Calculated properties

| crystal | symmetry | case | functional | remark | result | experiment |
|---|---|---|---|---|---|---|
| Ag2MgS4Sn | I-4, no. 82 | antisite Ag on the Mg sublattice (Ag_Mg), in the growth regime where the defect forms most readily | r2SCAN with HSE06 band edges | - | defect formation energy at mid-gap 0.34 eV | - |
| AuBi6Pd3Sb2 | R-3, no. 148 | - | AM05 | - | DOS near EF (about ±0.4 eV) 0.454 states/eV per atom | - |
| BSc2 | P-6m2, no. 187 | - | r2SCAN | - | E_form -0.44 eV/atom | - |
| Br6CsPbTm | P312, no. 149 | - | r2SCAN+rVV10 | - | valence-band separation Ev1 − Ev2 0.53 eV | - |
| S3SeSnTi | - | neutral vacancy on the S sublattice (V_S) (site 4 of 6) in a sheet, simulation box of 36 atoms | GAM | - | total spin magnetic moment of the cell 2 μB; largest atomic spin magnetic moment 0.596 μB | - |
| CoF6Mo | R-3, no. 148 | - | r2SCAN+U | - | Curie temperature 61 K; mean-field ordering temperature 84 K; Weiss temperature -78 K; spin wave (SW) bandwidth WSW 22 meV; spin wave stiffness D 202 meV Å²; exchange constant A 0.76 pJ/m | - |
| zinc thioaluminate (ZnAl2S4) | R32, no. 155 | - | r2SCAN | - | magnetic moment per atom 0.00 μB per atom | - |
| Al5IrTi | P4/mmm, no. 123 | - | r2SCAN | - | bulk modulus B0 128 GPa | - |
| β-W-type InNb3 | - | neutral vacancy on the Nb sublattice (V_Nb), Nb-rich conditions | r2SCAN | Another defect let the crystal relax to a form that is 4 meV per atom lower, so the crystal may be unstable, though in a metal so small a gain may come from the sampling of k-points | defect formation enthalpy ΔHf 1.88 eV | - |
| Cu2La3Zn9 | Immm, no. 71 | - | r2SCAN | - | average partial charge on lanthanum by Bader partitioning 1.36 e; average partial charge on copper by Bader partitioning -0.37 e; average partial charge on zinc by Bader partitioning -0.37 e | - |
| AuBiC2Ti4 | P-6m2, no. 187 | - | r2SCAN | - | mean Bader atomic volume of titanium 9.8 Å3; mean Bader atomic volume of gold 24.9 Å3; mean Bader atomic volume of carbon 14.0 Å3; mean Bader atomic volume of bismuth 26.8 Å3 | - |
| 1L BiOCl contacted by Cu(100) | - | - | r2SCAN+rVV10 with HSE06 band edges | this method failed a lab check: a barrier's change between two contacts, against spectra | p-SBH 3.879 eV | - |
| O12S3Sn2 | P-1, no. 2 | - | HSE06 | - | computed band gap 4.67 eV | - |
| Cl7Mo3S | P3m1, no. 156 | - | r2SCAN+U+rVV10 | - | Weiss temperature -125 K | - |
| monoclinic Cu2SiS3 | Cc | +3.6% uniaxial strain along [001], other dimensions held | r2SCAN | doubtful | mean clamped-ion dielectric constant 8.153; directionally averaged long-wavelength refractive index 2.855 | - |
| KLaO2 | R-3m, no. 166 | at p = 7.5 GPa | PBEsol | - | atomic volume 16.6 A^3/atom | KLaO2 (R-3m) at ambient pressure: volume 18.49 Å³/atom (diffraction) |
| Y2RuPd | Fm-3m | - | r2SCAN | - | free-carrier plasma energy without interband screening 4.19 eV; lowest plasmon frequency 10.99 eV; −ε′/ε″ (633 nm) 0.47; solar energy absorption of an opaque layer 39 %; T_vis of a 10 nm film 36 %; average interband contribution to Im(ε) in the 800–2500 nm range 39 | - |
| barium copper niobate (Ba3CuNb2O9) | C2/m, no. 12 | - | r2SCAN | - | E_hull 0.0 meV/atom; cohesive energy of the solid 6.10 eV/atom; mass density 6.50 g/cm^3 | - |
| PdTa8 | I4/mmm, no. 139 | - | r2SCAN | - | E_form -0.10 eV/atom | - |
| BaCe2MnN4 | Cmcm, no. 63 | - | r2SCAN shifted to the HSE06 gap | - | computed absorption edge offset above Eg 0.25 eV; E_onset (direct absorption, α = 10/μm) 1.35 eV; direct optical absorption coefficient α at λ = 589 nm 22 per μm; ideal PCE at 0.5 μm absorber thickness (direct transitions only) 23.7 % | - |
| Al2La2Se3Te | Pm, no. 6 | - | PET-OMAD-S (machine-learned potential) | - | lowest zone-center optical phonon frequency (negative if imaginary) 66.78 cm⁻¹ | - |
| nickel metavanadate (NiV2O6) | P-31m, no. 162 | - | r2SCAN+U | - | computed smallest direct band-gap energy Eg,dir 1.77 eV | - |
| Y3CoAl | C2/m | - | r2SCAN | - | EFG tensor eigenvalue Vzz for Co -2.88 ×10²¹ V/m²; asymmetry parameter η of the Co EFG tensor 0.06; Co NQCC (absolute value) 29.3 MHz; max. NQR freq. (Co) 6.27 MHz; EFG tensor eigenvalue Vzz for Al 1.02 ×10²¹ V/m²; asymmetry parameter η of the Al EFG tensor 0.78 | - |
| BiAsO3 | P21/c | - | HSE06 | - | E_form -1.22 eV/atom | - |